compound; space group; system; theory; linear specific heat coefficient γ [mJ/(mol K²)]; observed
C54 titanium disilicide (TiSi2); Fddd, #70; -3.6% biaxial strain in the (001) plane, other dimensions held; PBEsol+DMFT; 2.754; TiSi2 (Fddd): Sommerfeld coefficient = 3.36 mJ/(mol K²) (from 1.6 to 22 K, from the heat capacity, on a single crystal)
Co1 Ir1 V6; I4/mmm, #139; -; PBEsol+DMFT; 31.344; -
Al1 Mg1 Ni2; P4/mmm, #123; -; PBEsol+DMFT; 5.692; -
Ni2 Si2 Zr1; I4/mmm, #139; -2% biaxial strain in the (100) plane; PBEsol+DMFT; 5.905; -
Ni1 Pt3; -; (100) film, about 8 Å thick; PBEsol+DMFT; 22.000; -
ordered TiW0.5Mo0.5SSe3; Pmm2, #25; -2% biaxial strain in the (010) plane; PBEsol+DMFT; 6.762; -
CoCu3; R-3m; -; PBEsol+DMFT; 27.472; -
CrB4 (chromium tetraboride); Pnnm, #58; -; PBEsol+DMFT; 1.290; -
Ag1 Co2 Zr2; Immm, #71; +0.75% biaxial strain in the (001) plane; PBEsol+DMFT; 13.885; -
Ge1 Ti1 Zn2; C2/m, #12; -; PBEsol+DMFT; 3.460; -
Ni2 Pd1 Pt1 V2; Pmm2, #25; -; PBEsol+DMFT; 17.862; -
Co1 Hf1 Ru1 Si1; F-43m, #216; -; PBEsol+DMFT; 19.172; -